Simulation summary

Formula & Symmetry & System & Theory & Calculated E_g [eV] & experiment \\
\hline
β-AlGaO₃ & - & +1.5% biaxial strain in (001), no Poisson relaxation & PBE0@PBE & 5.6 & AlGaO3 (alloy, R-3c): band gap 6.45 eV (film, XPS energy-loss onset) \\
Na3OCl & Pm-3m & +0.5% biaxial strain in the (001) plane & GW (G₀W₀@PBE) & 4.1 & - \\
AlCd₂AgTe₄ & P1 & - & HSE & 1.0 & - \\
r-boron monosulfide & R-3m & - & HSE & 3.0 & optical gap 3.1 eV (rhombohedral (r-BS), powder, absorption onset at 400 nm, p-type, UV-vis absorption) \\